With r2SCAN, we obtain for the orthorhombic Sn$_7$GeO$_{16}$(110) surface (Immm, #71) (outermost layer 4 O, subsurface Sn$_3$Ge, from the bulk band edges) a surface ionization energy of 8.29 eV.
With LDA, we obtain for tetragonal InSn (P4/mmm, #123) (uniaxially strained by +1% along [100]) a density of states within about 0.2 eV of the Fermi level of 0.513 states/eV per atom and a mean Fermi velocity of 11.06 10⁵ m/s.
With PBEsol, we obtain for tetragonal B$_2$PAs (P$\bar{4}$m2, #115) (sheared by +3% between the [100] and [001] axes) a lowest optical phonon at the zone centre (negative if imaginary) of 245.1 cm⁻¹, a mean lattice thermal conductivity at 300 K of 388.2 W/(m K), a lattice thermal conductivity across the c axis at 300 K of 418.1 W/(m K), a lattice thermal conductivity along the c axis at 300 K of 328.2 W/(m K) and a mean lattice thermal conductivity at 300 K with a single isotope of each element of 416.5 W/(m K).
Calculations on the (001) surface of ZrTiO4 (C2/m) (21.7 Å film) with WC yield a calculated band gap of 2.41 eV. In the lab, bulk ZrTiO4 (alloy, Pbcn) shows a band gap of 3.65 eV (diffuse reflectance at room temperature).
With r²SCAN+rVV10, we obtain for orthorhombic FrCdCmSe$_3$ (Cmcm, #63) a band centre from the valence band top (filled shells, Se 4p) of -1.58 eV.
Calculations on the (100) surface of Ba2Cu2O5 (Pna21) (ending in O (out of BaO) over Cu, Ba (out of BaO) and O) with r2SCAN yield a surface energy of 1.07 J/m2.
With PBEsol, we obtain for cubic Ti$_3$Cr$_5$ (Im$\bar{3}$m, #229) (constrained to the V$_3$Cr$_5$ lattice) a mean distance to the nearest neighbour of 2.477 Å and a mean distance from the Ti site to its 8 nearest neighbours of 2.477 Å.
With r2SCAN, we obtain for rhombohedral K$_3$ScCl$_6$ (R$\bar{3}$, #148) (remark: without LO-TO splitting) a highest zone-center phonon of 287 cm-1.
Calculations on tetragonal NaTlCd$_2$O$_4$ (I4/mmm, #139) with r2SCAN yield an electron effective mass of 0.20 m_e.
Calculations on orthorhombic Pb$_2$Sn$_2$SeS$_2$Te (Pmmm, #47) with mBEEF yield a calculated band gap of 0.00 eV.
With r²SCAN+rVV10, we obtain for monoclinic Tl$_2$MnUTe$_4$ (P2/m, #10) a sizes of spin moments (with spin-orbit coupling, Mn) of 4.48 μB, a sizes of spin moments (with spin-orbit coupling, U) of 2.14 μB and a net spin moment (with spin-orbit coupling) of 6.92 μB per formula unit.
With r²SCAN+U, we obtain for monoclinic CaLaCrWO$_6$ (Pc, #7) an electron mass (at 8° from the normal to the ab plane) of 4.0 m_e, an electron mass (at 8° from a) of 6.1 m_e and an electron mass (along b) of 6.5 m_e.
With r2SCAN, we obtain for the monoclinic RhGaGe(20$\bar{1}$) surface (P2$_1$/m, #11) (remark: perhaps lowered by a distortion) a surface energy of 0.91 J/m2.
Calculations on BiSnF5 (Pbca) with r²SCAN+rVV10 yield a formation energy of -2.55 eV/atom.
Calculations on Ca4ZnO5 (I4) with r2SCAN yield an electrons per atom (filled shells, Zn 3d) of 10, a band centre from the valence band top (filled shells, Zn 3d) of -4.52 eV, an electrons per atom (filled shells, O 2p) of 5.4 and a band centre from the valence band top (filled shells, O 2p) of -1.19 eV.
With r²SCAN+rVV10, we obtain for rhombohedral PbInI$_3$ (R$\bar{3}$, #148) an energy above hull of 55 meV/atom, a cohesive energy of 2.62 eV/atom, a density of 5.23 g/cm³ and a formation energy with spin-orbit coupling of -0.536 eV/atom.
Calculations on alpha-Y$_2$Si$_2$O$_7$ (T = 600 K) with r2SCAN yield a frequency below which heat is carried in 100 nm grains (50%) of 85 cm-1 and a frequency below which heat is carried in 100 nm grains (90%) of 345 cm-1.
With r²SCAN+rVV10, we obtain for the monoclinic Cu$_2$HgGeTeSe$_3$(11$\bar{1}$) surface (Cm, #8) (outermost layer Hg, subsurface Se and, on the other side, outermost layer Se, subsurface Cu and Se) a mean surface energy of 0.58 J/m² and a mean tensile surface stress averaged over directions of 0.8 N/m.
Calculations on monoclinic PbCo$_2$Cl$_6$ (C2/m, #12) with r²SCAN+U+rVV10 yield a magnetic moment of 0.00 μB/atom.
With r2SCAN, we obtain for CaY5 (P-62m) a resistivity times mean free path along worst axis of 95.2 ×10⁻¹⁶ Ω m².
With r2SCAN, we obtain for monoclinic Ba$_2$YTaO$_6$ (C2/m, #12) a formation energy of -3.48 eV/atom.
With LDA, we obtain for the (110) surface of Hg2As3Br (C2/c) (12.1 Å film) a surface ionization energy of 5.81 eV.
Calculations on monoclinic Gd$_2$W$_2$O$_9$ (P2$_1$/c, #14) with r²SCAN+U yield a volume of 12.4 Å³/atom.
Calculations on a Si–Zn defect pair (SiAl–ZnAl) in alpha-Al$_2$O$_3$ (R$\bar{3}$c, #167) with r2SCAN yield a lowest energy found relative to the nearest pair (charge 0, 3.85 Å apart) of 0.33 eV.
With r²SCAN+rVV10 with HSE06 band edges, we obtain for a GeO$_2$ (10$\bar{1}$0) [P3$_1$21]/ZnCr$_2$O$_4$ (111) [Fd$\bar{3}$m] heterostructure a valence offset (film less substrate) of -3.28 eV and a conduction offset (film less substrate) of -2.10 eV.
With r²SCAN with HSE06 band edges, we obtain for a F atom occupying an O lattice site (FO) in orthorhombic KNb$_3$O$_8$ (Cmcm, #63) (on the 8f position with (x, y, z) = (0, 0.43, 0.56)) (remark: further charges may be stable) an emission width at 300 K (hole capture at charge 0) of 0.66 eV.
With GFN1-xTB (tight binding), we obtain for rhombohedral graphite (C) (R-3m) (at 4.5 GPa) (remark: doubtful: the k-mesh, or the interpolation on it, may be too coarse; without LO-TO splitting) a highest zone-center phonon of 1506 cm-1. Experiment gives C (diamond, Fd-3m) at ambient pressure a highest zone-centre phonon of 1332 cm⁻¹ (single crystal, Raman).
Calculations on Ag10Si4O13 (P-1) with r2SCAN yield a mean Bader charge (Ag) of 0.62 e, a mean Bader charge (Si) of 3.31 e and a mean Bader charge (O) of -1.50 e.
Calculations on orthorhombic MgZnO$_2$ (Pmn2$_1$, #31) with r2SCAN yield a lowest optical phonon at the zone centre (negative if imaginary) of 73.65 cm⁻¹, a mean lattice thermal conductivity at 300 K of 25.99 W/(m K) and a mean lattice thermal conductivity at 300 K with a single isotope of each element of 27.50 W/(m K).
Calculations on tetragonal C$_4$H$_8$I$_4$Sn (P$\bar{4}$2$_1$c, #114) (pressure: 3 GPa) with r²SCAN+D3(BJ) yield a volume of 15.9 Å³/atom. Experimentally, C4H8I4Sn (P-421c) at ambient pressure has a volume of 19.25 Å³/atom (298 K, diffraction).
Calculations on Y5PtIn2 (Pbam) with r2SCAN yield a resistivity times mean free path along worst axis of 54.4 ×10⁻¹⁶ Ω m².
With PBEsol, we obtain for orthorhombic PtAu$_5$ (Cmmm, #65) a density of states within about 0.2 eV of the Fermi level of 0.324 states/eV per atom.